Reported measurements

Al2Cu (I4/mcm, Z = 4, powder XRD) | measured | unit-cell volume 179.1 Å³, or 14.92 Å³ per atom
HgS (β, zincblende, F-43m, Z = 4, 298 K) | measured | unit-cell volume 199.2 Å³, or 24.90 Å³ per atom
Pu2Ni17 (Th2Ni17 type, P63/mmc, Z = 2) | measured | unit-cell volume 476.7 Å³, or 12.55 Å³ per atom
VO2 (VO2 (A_H), I4/m, 24 atoms per cell) | measured | unit-cell volume 274.7 Å³, or 11.45 Å³ per atom
EuPdP (Ni2In type, P63/mmc, Z = 2) | measured | unit-cell volume 121 Å³, or 20.17 Å³ per atom
SiO2 (quartz (low, below 573 C), P3121, 9 atoms per cell) | measured | unit-cell volume 113 Å³, or 12.55 Å³ per atom
CoHg(SCN)4 (tetragonal, I-4, Z = 2) | measured | unit-cell volume 540.4 Å³, or 19.30 Å³ per atom
Nb2P5 (orthorhombic high-pressure phase, quenched, Pnma, 28 atoms per cell, single crystal, 150 K, Pnma setting, single-crystal X-ray diffraction) | measured | unit-cell volume 442.6 Å³, or 15.81 Å³ per atom
SnAu (P63/mmc, Z = 2, diffraction) | measured | unit-cell volume 89.39 Å³, or 22.35 Å³ per atom
Ca2SnO4 (Pbam, Z = 2, diffraction) | measured | unit-cell volume 182.3 Å³, or 13.02 Å³ per atom
Ho7InCo4Ge12 (P4/m, 24 atoms per cell, 293 K, diffraction) | measured | unit-cell volume 445.6 Å³, or 18.57 Å³ per atom
SnPd (Pnma, Z = 4, diffraction) | measured | unit-cell volume 149.9 Å³, or 18.74 Å³ per atom